Calculated properties

formula & space group & system & theory & remark & result & measured \\
\hline
scheelite-type GdVO4 & - & at 300 K & r²SCAN & - & lattice thermal conductivity within one 100 nm grain (a) 4.7 W/(m K); lattice thermal conductivity within one 100 nm grain (b) 4.7 W/(m K); lattice thermal conductivity within one 100 nm grain (c) 3.7 W/(m K) & - \\
YInTe2 & Amm2, No. 38 & - & r2SCAN+rVV10 & - & electron density of states mass 0.51 m_e; effective density of conduction states at 300 K 9.1e+18 per cm³; distance to the next conduction band 0.75 eV; hole mass 0.14 m_e; hole density of states mass 0.51 m_e; effective density of valence states at 300 K 9.1e+18 per cm³ & - \\
NdCu4P2 & Pnnm, No. 58 & - & r²SCAN & - & reflectance (450 nm) 47 %; reflectance (550 nm) 48 %; reflectance (633 nm) 50 %; reflectance (650 nm) 50 % & - \\
RbCeHgTe3 & Cmcm & - & r2SCAN+rVV10 & - & sizes of spin moments (with spin-orbit coupling, Ce) 1.05 μB & - \\
CaLa8Ir4 & C2/m, No. 12 & - & r²SCAN & - & mean Bader basin volume (Ca) 51.7 Å³; mean Bader basin volume (La) 32.2 Å³; mean Bader basin volume (Ir) 37.2 Å³ & - \\
K2Mg(CO3)2 & R-3m, No. 166 & - & optB88-vdW & - & isotropic shear modulus 27.0 GPa; isotropic Young's modulus 71.1 GPa; isotropic Poisson's ratio 0.317; elastic constant C11 177 GPa; elastic constant C12 55.8 GPa; elastic constant C13 32.2 GPa & - \\
CaMg2In3 & P63/mmc, No. 194 & - & r²SCAN & - & mean Bader charge (Ca) 1.31 e; mean Bader charge (Mg) 1.32 e; mean Bader charge (In) -1.32 e & - \\
YScRh2 & Fm-3m & - & r²SCAN & - & wavelength (dip in reflectance) 430 nm; reflectance (dip in reflectance) 28 % & - \\
R-3c NdAlO3(0001) on R-3m AgScO2(0001) & - & - & r2SCAN+rVV10 & - & work of separation 1.68 J/m²; shortest distance across 2.07 Å; interface dipole 1.87 eV & - \\
LiMgP & Pnma & - & r2SCAN + spin-orbit coupling & - & r2SCAN gap with the coupling 1.90 eV & LiMgP (F-43m): optical gap = 2.43 eV (taken as a direct gap, at an unstated temperature) \\
β-Mo2N(001)/β-BeO2H2(011) & - & - & r2SCAN+rVV10 with HSE06 band edges & this method failed a lab check: a barrier's change between two metals on one substrate & electron barrier 2.11 eV; hole barrier 5.49 eV & - \\
TiCrC2 & P63/mmc & (0001) surface, ending in Ti over C & r²SCAN & - & work function 4.32 eV & - \\
AlSc4InN6 & P3m1, No. 156 & - & PET-OMAD-S (machine-learned potential) & - & volume 10.9 Å³ per atom & - \\
NiGeTeO6 & P-31c, No. 163 & - & r2SCAN+U & - & density 6.19 g/cm³; energy above competing phases 18 meV/atom & - \\
CaMgAu2Ga & I-4m2, No. 119 & - & r²SCAN & - & absorption of a small sphere in water (400 to 700 nm) 29 μm²/μm³; absorption of a small sphere in water (700 to 1350 nm) 3.7 μm²/μm³ & - \\
HfCuSn & P63mc, No. 186 & - & r²SCAN & - & volume 18.3 Å³ per atom & - \\